{"compound": "Sr2CdSb2", "space_group": "Cmc2_1", "system": "(110) surface plane, 9.1 Å film", "method": "HSE12", "calculated smallest direct gap [eV]": 1.404}
{"compound": "Ti4TaCo5", "space_group": "P4/mmm", "method": "r2SCAN", "electrons per atom (filled shells, Ti 3d)": 2.9, "band centre from the Fermi level (filled shells, Ti 3d) [eV]": -2.34, "electrons per atom (filled shells, Ta 5d)": 4.2, "band centre from the Fermi level (filled shells, Ta 5d) [eV]": -2.73, "electrons per atom (filled shells, Co 3d)": 7.8, "band centre from the Fermi level (filled shells, Co 3d) [eV]": -2.69}
{"compound": "Ag2MoO4 (silver molybdate)", "space_group": "Fd-3m", "method": "LDA", "volume [Å³ per atom]": 13.3, "measured": "volume 14.45 Å³/atom (298 K, diffraction)"}
{"compound": "Ta0.5Y0.5B2", "space_group": "P6/mmm", "system": "randomly mixed alloy", "method": "r2SCAN", "mixing energy [meV/atom]": -59.2, "interaction parameter [eV per shared site]": -0.711, "density [g/cm³]": 8.38, "volume above Vegard's law [%]": -2.1}
{"compound": "Sr2CuZn2P3", "space_group": "P63/mmc", "method": "HSE06 with spin–orbit coupling", "undoped conductivity over relaxation time (a, 600 K) [×10¹⁸ per Ω m s]": 0.0040, "undoped conductivity over relaxation time (a, 900 K) [×10¹⁸ per Ω m s]": 0.11}
{"compound": "CaFeTi(PO4)3", "space_group": "R3c", "method": "r2SCAN+U", "distance to the next valence band of its spin [eV]": 0.02}
{"compound": "BaMoSbO6", "space_group": "P312", "system": "at 600 K", "method": "r2SCAN+U", "lattice thermal conductivity [W/(m K)]": 1.9, "isotopically pure lattice thermal conductivity [W/(m K)]": 1.9, "lattice thermal conductivity in 100 nm grains [W/(m K)]": 1.7, "lattice thermal diffusivity [mm²/s]": 0.76, "isochoric heat capacity [MJ/(m³ K)]": 2.45, "heat capacity weighted anharmonic linewidth percent of frequency": 5.6}
{"compound": "K4Ca4AsP3", "space_group": "Pmm2", "method": "HSE06", "calculated band gap [eV]": 2.29}
{"compound": "Ti3SiC2 on 6H-SiC(0001)", "method": "r2SCAN with HSE06 band edges", "remark": "this method failed its lab check", "electron barrier [eV]": 0.93, "hole barrier [eV]": 1.98, "measured": "Ti3SiC2 on SiC (4H): Schottky barrier for holes 0.46 eV (Al-implanted p-type, 1e20 cm-3, annealed ohmic contact, thermionic field emission analysis, contact resistivity vs temperature)"}
{"compound": "Sr3YIr8", "space_group": "R3m", "system": "iridium-193 Mössbauer spectra", "method": "r2SCAN", "mean isomer shift against Ir metal [mm/s]": 1.18}
{"compound": "Fm-3m Pt(100) grown on P4/nmm LaCuOSe(102)", "method": "r2SCAN+rVV10", "remark": "this method failed a lab check: work of separation", "work of separation [J/m²]": 2.07}
{"compound": "I4/mcm W5Si3(101) grown on R-3m Ba3P2O8(0001)", "method": "r2SCAN+rVV10", "remark": "this method failed a lab check: work of separation", "work of separation [J/m²]": 0.769}